* D022 TaNi3: LDA volume 11.6 Å³ per atom; vs lab value: volume 12.26 Å³/atom (diffraction)
* triclinic Rb2InCrBr6 in P-1: r²SCAN volume 33.6 Å³ per atom
* tetragonal Ti2Al5Si in P4/mmm: r²SCAN shear modulus 101 GPa, Young's modulus 236 GPa
* Hf2NbC2N in I4mm: PET-OMAD-S (machine-learned potential) elastic constant C44 127.6 GPa, Poisson's ratio (Hill average) 0.231, longitudinal speed of sound in a polycrystal 6.338 km/s, transverse speed of sound in a polycrystal 3.749 km/s, elastic Debye temperature 547.0 K
* hexagonal Na2MgSi in P6_3/mmc: r²SCAN calculated band gap 0.21 eV
* hexagonal Ba2PtGe3 in P6/mmm, (11-21) facet: r²SCAN surface energy 0.75 J/m²
* hexagonal LuCo5 in P6/mmm: r²SCAN density 9.68 g/cm³, cohesive energy 4.76 eV/atom, states at Fermi level 0.86 per eV per atom
* monoclinic LiSbS2 in P2/c: r²SCAN volume 22.1 Å³ per atom
* rhombohedral ordered Sn0.5Si2.5N4 in R-3m: GFN1-xTB (tight binding) bulk modulus 230 GPa
* cubic Cs2AuSbCl6 in Fm-3m: r²SCAN+rVV10 density 4.44 g/cm³, energy above competing phases 87 meV/atom, cohesive energy 3.05 eV/atom
* rhombohedral ordered LiTa0.5Nb0.5O3 in R3, 40% unlike-species pairs, R3 ordering: GGA-PBE (remark: doubtful: it includes the strain energy of another functional's geometry) energy relative to the R3 order with 70% unlike pairs 98.39 meV/atom
* orthorhombic Li2CdTeI2 in Imm2: r²SCAN+rVV10 Fröhlich coupling α of the electrons 1.15, binding of the electrons' large polaron 29.4 meV, Fröhlich coupling α of the holes 2.28, binding of the holes' large polaron 58.3 meV, mean energy of the longitudinal polar phonons 25 meV, static permittivity behind the polarons 6.4
* tetragonal LuBi2O4I in P4/mmm: GGA-PBE calculated smallest direct gap 1.942 eV
* cubic Y3Au3Bi2Sb2 in I2_13: a learned potential, quasi-harmonic to first order, on a structure that the potential relaxed and DFT didn't mean linear thermal expansion at 300 K by a learned potential 11.8 10⁻⁶/K, mean linear thermal expansion from 300 to 1000 K by a learned potential 12.0 10⁻⁶/K, mean Grüneisen parameter at 300 K by a learned potential 1.89, thermal pressure coefficient at 300 K by a learned potential 3.15 MPa/K, thermal expansion along a at 300 K by a learned potential 11.8 10⁻⁶/K, thermal expansion along b at 300 K by a learned potential 11.8 10⁻⁶/K
* PtS in P42/mmc, at 7.5 GPa: GGA-PBEsol shear modulus (Hill average) 28.04 GPa, Young's modulus (Hill average) 80.02 GPa, elastic constant C11 243.1 GPa, elastic constant C12 92.48 GPa, elastic constant C13 182.5 GPa
* rhombohedral Li4Mo3O8 in R3m: r²SCAN magnetic moment 0.00 μB per atom
* hexagonal PbZrS2 in P6_3/mmc: GGA-PBEsol volume 23.9 Å³ per atom
* tetragonal Sc2Pt2Al in P4/mbm: r²SCAN calculated band gap 0.00 eV
* NiMo2O6 in P42/mnm, j: 0.2, double counting: following, kelvin: 600: PBEsol+DMFT at 600 K with J = 0.2 eV, paramagnetic paramagnet's gap by DMFT 0.0 eV, mass enhancement by DMFT 3.3, electronic heat capacity coefficient γ by DMFT, per formula unit 52.3 mJ/(mol K²), paramagnet's largest lasting local moment along one axis by DMFT 1.3 μB, largest instantaneous local moment along one axis by DMFT 1.58 μB
* orthorhombic BaHgSe2 in Amm2, gap: HSE06, wavelength: 589, thickness: 500: r²SCAN+rVV10 with independent particles and HSE06's gap electronic permittivity by independent particles 6.96
* Cr3GeC in Cmcm, wavelength: 633, thickness: 10: GGA-PBEsol least plasma energy over polarisations 2.54 eV, ratio of the second-greatest to the greatest of the three principal plasma energies 0.96, reflectance at 633 nm 59 %, plasmonic quality −ε1/ε2 at 633 nm 0.05, lightness L* 79, redness a* 1
* hexagonal RaHfS3 in P6_3/mmc: r²SCAN volume 26.4 Å³ per atom
* monoclinic Zr2SeS2 in Cc: r²SCAN formation energy -1.74 eV per atom
* YbTl in Pm-3m: isotropic Eliashberg theory in PBEsol superconducting temperature by isotropic Eliashberg theory 0.0 K